{"formula": "rhombohedral Zn3GaAlSe6", "sg": "R3, no. 146", "xc": "hybrid DFT (HSE06)", "high-frequency dielectric constant": 5.89, "refraction index": 2.43, "birefringence magnitude": 0.034, "below-gap reflectance": 0.173, "electronic dipole polarizability [Å³ per formula unit]": 39.0}
{"formula": "cubic Sc3Sn", "sg": "Pm-3m, no. 221", "xc": "DFT (r2SCAN)", "color coordinate L*": 73, "redness (a*)": 1, "CIELAB b*": -1, "CIELAB chroma C*": 1}
{"formula": "CuHg2InS4", "sg": "I-4", "xc": "DFT (r2SCAN)", "theoretical band gap [eV]": 0.0}
{"formula": "tetragonal K3ReH8", "sg": "I-42m, no. 121", "xc": "DFT (r2SCAN)", "minimum Re–H interatomic distance [Å]": 1.70, "minimum K–H interatomic distance [Å]": 2.61}
{"formula": "rhombohedral CaSn(H2PO2)6", "sg": "R-3, no. 148", "xc": "r²SCAN+rVV10", "average on-site harmonic force constant for calcium [N/m]": 140, "average on-site harmonic force constant for tin [N/m]": 464, "average on-site harmonic force constant for hydrogen [N/m]": 153, "average on-site harmonic force constant for phosphorus [N/m]": 897, "average on-site harmonic force constant for oxygen [N/m]": 344}
{"formula": "tetragonal Sc3Cu2Li", "sg": "P4/mmm, no. 123", "xc": "PET-OMAD-S (machine-learned potential)", "formation energy [eV/atom]": -0.1}
{"formula": "orthorhombic LaBS3", "sg": "Pna21, no. 33", "xc": "DFT (r2SCAN)", "electron effective mass along c [mₑ]": 2.2, "electron effective mass along a [mₑ]": 2.4, "b-axis electron effective mass [mₑ]": 4.6}
{"formula": "cubic Tm2V2O7", "sg": "Fd-3m, no. 227", "xc": "r²SCAN+U", "electron density-of-states effective mass [mₑ]": 0.57, "conduction-band effective DOS at 300 K [per cm³]": 1.1e+19, "gap to the next-higher conduction band in the same spin channel [eV]": 0.00, "energy offset to the CBM of the other spin channel [eV]": 1.00, "effective mass of a hole (m*_h) [mₑ]": 6.7, "valence-band density-of-states effective mass [mₑ]": 16}
{"formula": "monoclinic RbBaAsS4", "sg": "P21/m, no. 11", "xc": "hybrid DFT (HSE06)", "theoretical band gap [eV]": 2.9}
{"formula": "hexagonal La3CuAu2In3", "sg": "P-62m, no. 189", "xc": "DFT (r2SCAN)", "formation energy [eV/atom]": -0.8}
{"formula": "hexagonal GeS (10-11)", "sg": "P63mc, no. 186", "xc": "DFT (r2SCAN)", "remark": "perhaps lowered by a distortion", "surface energy [J/m^2]": 0.2}
{"formula": "orthorhombic Ti6Nb5Pd", "sg": "Immm, no. 71", "xc": "DFT (r2SCAN)", "⟨q_Bader⟩(Ti) [e]": 0.88, "⟨q_Bader⟩(Nb) [e]": -0.69, "⟨q_Bader⟩(Pd) [e]": -1.84}
{"formula": "Y6Se3S2", "sg": "R-3m", "xc": "r²SCAN+rVV10", "interband imaginary permittivity ε″ at 0.5 eV": 132, "interband imaginary permittivity ε″ at 0.75 eV": 38, "interband imaginary permittivity ε″ at 1 eV": 33, "interband imaginary permittivity ε″ at 1.25 eV": 19, "interband imaginary permittivity ε″ at 1.5 eV": 13, "interband imaginary permittivity ε″ at 2 eV": 5.3}
{"formula": "cubic Ti3InN", "sg": "Pm-3m, no. 221", "xc": "r²SCAN+rVV10", "density [g/cm³]": 6.18, "signed distance to the hull of all other phases (positive above) [meV/atom]": 27, "crystal binding energy relative to isolated atoms [eV/atom]": 5.44, "DOS at E_F [per eV per atom]": 0.43, "observed": "density 6.15 g/cm³ (cubic, X-ray density)"}
{"formula": "Al4B6O15", "sg": "R3", "case": "(11-20) surface, ending in B over O, from the bulk band edges", "xc": "hybrid DFT (HSE06)", "E_vac − E_VBM [eV]": 9.8}
{"formula": "amorphous Ge63Ti37 oxide", "xc": "DFT (r2SCAN)", "remark": "a learned potential made the glass", "total dielectric constant (electronic + ionic)": 8.76}
{"formula": "half-Heusler YPtSb", "xc": "PBE+D3", "theoretical band gap [eV]": 0.4, "observed": "band gap 0.16 eV (high-temperature resistivity)"}
{"formula": "monoclinic Ba7Hf4O13(O2)2", "sg": "C2/c, no. 15", "xc": "r²SCAN+rVV10", "cell volume per atom [A^3/atom]": 15}
{"formula": "Ba6Sr4V6O25", "sg": "P3", "case": "(10-11) surface", "xc": "DFT (r2SCAN)", "surface energy [J/m^2]": 0.7}
{"formula": "Li7OsO6", "sg": "P1", "xc": "DFT (r2SCAN)", "magnitude of the Os spin magnetic moment with spin-orbit coupling [Bohr magnetons]": 1.35}
{"formula": "Fm-3m ZrO2(110) on Pna21 MgGeN2(010)", "xc": "r²SCAN+rVV10", "work of separation W_sep [J/m^2]": 1.76, "shortest distance across the interface [Å]": 1.86, "interfacial dipole [eV]": -1.51}
{"formula": "trigonal Ba3Ce2PuO9", "sg": "P-3m1, no. 164", "xc": "DFT (r2SCAN)", "formation energy [eV/atom]": -3.4}
{"formula": "orthorhombic Ag3(PF6)F2", "sg": "C222, no. 21", "xc": "r²SCAN+rVV10 shifted to the HSE06 gap", "n_∞": 1.58, "high-frequency dielectric constant": 2.50, "refractive index at 589 nm": 1.60, "birefringence Δn at long wavelengths": 0.017, "birefringence at 589 nm": 0.014, "Abbe coefficient": 30}
{"formula": "tetragonal VMnAs", "sg": "P4/nmm, no. 129", "xc": "DFT (r2SCAN)", "net magnetization [Bohr magnetons per atom]": 0.0}
{"formula": "orthorhombic SrNiO2", "sg": "Pmmn, no. 59", "xc": "r²SCAN+U", "density [g/cm³]": 5.63}
{"formula": "tetragonal Ca2NiCoO6", "sg": "I4/m, no. 87", "xc": "r²SCAN+U", "spectral reflectance R(λ) at 450 nm [%]": 47, "spectral reflectance R(λ) at 550 nm [%]": 46, "spectral reflectance R(λ) at 633 nm [%]": 42, "spectral reflectance R(λ) at 650 nm [%]": 43}
{"formula": "rhombohedral Rb3H6TeO6Cl3 (11-20)", "sg": "R-3c, no. 167", "case": "terminated by Cl over 2 Rb", "xc": "DFT (r2SCAN)", "position of filled surface states above the valence band edge [eV]": 0.23, "mean in-plane tensile surface stress [N/m]": 0.3}
{"formula": "tetragonal CaZn12", "sg": "I4/mmm, no. 139", "xc": "DFT (r2SCAN)", "bare plasma frequency ω_pl [eV]": 6.11, "Fermi velocity v_F (rms) [×10⁵ m/s]": 9.60, "bulk resistivity × electron mean free path [×10⁻¹⁶ Ω m²]": 13.4, "minimum plasma frequency [eV]": 5.35, "maximum plasma frequency [eV]": 7.40, "best-axis ρλ [×10⁻¹⁶ Ω m²]": 10.1}
{"formula": "trigonal Mn2(OH)2BrCl", "sg": "P3m1, no. 156", "xc": "hybrid DFT (HSE06)", "theoretical band gap [eV]": 3.9}
{"formula": "orthorhombic Rh2CuNiAl2", "sg": "Fmm2, no. 42", "xc": "MVS", "density of electronic states g(E) within roughly 0.4 eV on either side of the Fermi level [states/eV per atom]": 0.638}
{"formula": "orthorhombic TlAgTe (100)", "sg": "Pnma, no. 62", "case": "terminated by Tl over Ag, from the bulk band edges", "xc": "r²SCAN+rVV10", "E_vac − E_VBM [eV]": 4.3}
{"formula": "tetragonal Pb2SnO4", "sg": "P42/mbc, no. 135", "xc": "DFT (r2SCAN)", "wavenumber ν̃ of the most intense IR line [1/cm]": 411, "infrared intensity I_IR of the strongest IR-active phonon [km/mol]": 1517, "infrared intensity sum [km/mol]": 5464, "highest longitudinal-optic (LO) polar mode frequency [1/cm]": 602}